DFT results

Task: estimate the r²SCAN+rVV10 result for HoNaK2Cl6 (space group P2_1/c).
Answer: electron effective mass along b 6.5 m0, electron effective mass me* at 15° from c 13 m0 and electron eff. mass (15° off the (100) normal) 20 m0

Task: estimate the DFT-r2SCAN result for InAuZr (space group F-43m) (at 300 K).
Answer: median mean free path Λ of thermal energy carriers 73 nm, median heat-carrier speed 2.2 km/s and median phonon scattering time for heat-carrying modes 28 ps

Q: What does r²SCAN + spin-orbit coupling give for Cs4Hg3Cl10 (space group I4/mmm)?
A: The valence-band spin splitting is 0.00 meV, the spin-splitting parameter α of the valence band is 0.00 eV Å, the energy separation of the spin-split conduction bands is 0.00 meV and the spin-splitting coefficient α for conduction electrons is 0.00 eV Å.

Task: estimate the DFT-r2SCAN result for PtZnAsO6(10-12) surface (space group P-31c) (terminated by 2 O over O).
Answer: WF 6.9 eV

Task: estimate the HSE06+BSE result for AlAsSiS (space group P3m1) (+1% biaxial strain in the (0001) plane).
Answer: reflectance at 589 nm 27.13 % and real refractive index (589 nm) 3.175

Q: What does r²SCAN+rVV10 with HSE06 band edges give for P4mm BaTiO3(110) on Pnma Sr2Sn(001)?
A: The hole barrier from BaTiO3 into Sr2Sn is -3.70 eV and the electron barrier from Sr2Sn into BaTiO3 is -0.95 eV.

In experiments on LaAlO3 (R-3c), the band gap is 5.6 eV (single crystal, optical measurement).
Q: What does TM give for rhombohedral perovskite lanthanum aluminum oxide?
A: The theoretical maximum gap around the Fermi energy is 3.986 eV and the theoretical highest occupied to lowest unoccupied eigenvalue gap is 3.986 eV.

Q: What does DFT-r2SCAN give for distrontium rhodate (space group I4_1/acd)?
A: The Vzz(Sr) is 5.75 ×10²¹ V/m², the ηQ(Sr) is 0.90, the magnitude of CQ(Sr) is 42.4 MHz, the highest Sr NQR frequency is 6.58 MHz, the Vzz(Rh) is 4.25 ×10²¹ V/m² and the ηQ(Rh) is 0.00.

Task: estimate the DFT-r2SCAN result for Pr(HCO2)3 (space group R3m).
Answer: B0 81 GPa

Task: estimate the DD-RSH-CAM result for Li_Cd in Cd2TeSe (space group I-42d).
Answer: charge-state transition level (0/−) referenced to the VBM 0.05 eV and charge-state transition level (0/−) under the CBM 1.83 eV

Task: estimate the DFT-HSE06 result for PuCdBa2S5 (space group Cmc2_1).
Answer: theoretical bandgap energy 1.5 eV

Task: estimate the r²SCAN+rVV10 result for Cu2SrGeS4 (space group P3_221).
Answer: shear modulus of elasticity 34 GPa and Young modulus 87 GPa

Q: What does DFT-r2SCAN give for Au11Sr3(001) surface (space group Immm)?
A: The WF is 3.4 eV.

Task: estimate the DFT-r2SCAN result for BiPb4In (space group Amm2).
Answer: B0 41 GPa

Q: What does r²SCAN+rVV10 give for AgInO2(01-12) [R-3m] with a Sc2C(01-11) [P-3m1] overlayer?
A: The shortest distance across the interface is 2.02 Å and the interfacial dipole shift is -1.09 eV.

Q: What does MACE-MPA-0 (machine-learned potential) give for Ni_Pd in InAgPdRh (space group F-43m) (1 in 8)?
A: The ΔE_sub is 0.9 eV.

Q: What does rigid-ion Morse (force field) give for Sr3BaO4 (space group Pm-3m) (at 2 GPa)?
A: The volume is 18 Å³ per atom.

Task: estimate the PBEsol+SOC result for C15 uranium dialuminide (+3% uniaxial strain along [001]).
Answer: total magnetic moment per atom 0.7 μ_B/atom

Q: What does DFT-r2SCAN give for Ca8Zn2Al (space group Immm)?
A: The ħω_p is 2.87 eV, the rms band velocity at the Fermi level is 3.83 ×10⁵ m/s, the electrical resistivity times electron MFP is 24.4 ×10⁻¹⁶ Ω m², the plasma frequency along the direction where it is lowest is 1.72 eV, the maximum plasma energy ħω_p is 3.54 eV and the figure of merit ρλ along the optimal transport axis is 16.4 ×10⁻¹⁶ Ω m².

Task: estimate the r²SCAN+rVV10 result for CsK2Au3As2 (space group R-3m).
Answer: number of 5p electrons per cesium atom in filled states 6.0, mean energy of the filled cesium 5p states measured from the valence band edge -9.25 eV, number of 3p electrons per potassium atom in filled states 6.0, mean energy of the filled potassium 3p states measured from the valence band edge -14.56 eV, number of 5d electrons per gold atom in filled states 9.7 and mean energy of the filled gold 5d states measured from the valence band edge -3.73 eV

Q: What does DFT-r2SCAN give for Sc4Ru2In5 (space group P2/m)?
A: The color coordinate L* is 79, the CIELAB a* (+ red, − green) is 1, the CIELAB b* is 3 and the C*ab is 3.

Q: What does DFT-r2SCAN give for AuSrSi3 (space group I4mm)?
A: The density of states at the Fermi level with spin-orbit coupling is 0.23 per eV per atom.

Q: What does r²SCAN+U give for wolframite-type MnMoO4 (space group P2/c) (at 600 K)?
A: The force from third-order IFCs as % of that from second-order IFCs at classical thermal displacements is 22, the four-phonon scattering as a percentage of all scattering of heat-carrying phonons is 12 and the percentage of lattice thermal conductivity from wave-like tunnelling is 22.

Q: What does DFT-r2SCAN give for Ru4MgSc3 (space group R-3m)?
A: The bare Drude plasma energy is 4.48 eV, the smallest eigenvalue of the unscreened plasma frequency tensor is 4.30 eV, the first (lowest) plasmon energy is 10.65 eV, the plasmonic quality factor −ε1/ε2 at 633 nm is 1.0, the opaque-surface solar absorptance α_sol is 33 % and the fraction of daylight transmitted by a 10-nm-thick film is 53 %.